crystal & space group & system & theory & remark & result & measured \\
\hline
ZnIn6SnN8 & P-42m & - & DFT-r2SCAN & doubtful & orientation-averaged phonon thermal conductivity at room temperature 47.82 W/(m·K); 300 K lattice thermal conductivity (LTC) transverse to the c axis 49.10 W/(m·K); c-axis lattice thermal conductivity at room temperature 45.26 W/(m·K); average κ_L at room temperature (isotopically pure) 49.64 W/(m·K) & - \\
SrAgZn₂Al & Imm2, No. 44 & - & DFT-r2SCAN & - & bare Drude plasma energy 5.81 eV; lowest of the three principal unscreened plasma energies 5.13 eV; position of the lowest plasmon resonance 10.34 eV; negative of the ratio of the real to the imaginary part of the permittivity at 633 nm 0.77; solar absorptance of an opaque sample 29 %; light transmittance τ_v of a 10 nm layer 28 % & - \\
ZnSe & - & arsenic hopping between interstitial positions, zinc-blende, -1 charge state & DFT-HSE06 & In r2SCAN, at the highest saddle, a mostly filled level lies 0.18 eV above the host's conduction edge, so with that method's gap the defect may not hold this charge there; this method missed its lab check & activation energy for 3D migration 0.81 eV & - \\
BaPdRuGe₂ & I4̄m2, No. 119 & - & PET-OMAD-S (machine-learned potential) & - & E_f -0.57 eV/atom & - \\
GeAs2Te4 & R-3m & - & DFT-r2SCAN & - & E_f 0.02 eV/atom & - \\
TeO₂(110)/Si(111) & - & - & r²SCAN+rVV10 & - & work of interfacial separation 2.21 J/m2; smallest cross-interface atomic separation 1.67 Å; interface dipole potential step ΔV -0.929 eV & - \\
SrPdAu & Imma & - & DFT-r2SCAN & - & CIE L* 81; CIELAB a* (+ red, − green) -1; b* (CIELAB color) 5; CIE 1976 a,b chroma 5 & - \\
Föppl-structure LiO & - & relaxed from P63/mmc & LDA (VWN) & - & calculated smallest valence-to-conduction band gap at the same k-point 2.002 eV & optical gap 3.0 eV (powder, 295 K, UV/Vis diffuse reflectance) \\